Experimental results

In the laboratory, In0.8Pb0.2 (I4/mmm, 315 K) shows a formation enthalpy of 0.79 kJ/mol. According to lab measurements, CaS (Fm-3m, 298 K) has a formation enthalpy of -473 kJ/mol. In the laboratory, Mg0.66667Fe0.33333H2 (Fm-3m) shows a formation enthalpy of -77 kJ/mol. In the laboratory, Ni2SiO4 (Pnma, olivine, 298.15 K) shows a formation enthalpy of -1400 kJ/mol. In the laboratory, NiSe2 (Pa-3, 298 K) shows a formation enthalpy of -109 kJ/mol. According to lab measurements, Ag8GeS6 (Pna21, powder, 298 K) has a formation enthalpy of -288 kJ/mol. In the laboratory, La5Pb4 (Pnma, at 300 K, by direct isoperibol calorimetry) shows a formation enthalpy of -622 kJ/mol. According to lab measurements, Ca2Si (Pnma, powder, 298 K) has a formation enthalpy of -168 kJ/mol. According to lab measurements, ThN (Fm-3m, 298.15 K) has a formation enthalpy of -391 kJ/mol. In the laboratory, Ni3S2 (R32, at 298 K, by oxide-melt solution calorimetry) shows a formation enthalpy of -216 kJ/mol. According to lab measurements, BiSeI (Pnma, at 298 K, by electromotive force measurements) has a formation enthalpy of -103 kJ/mol.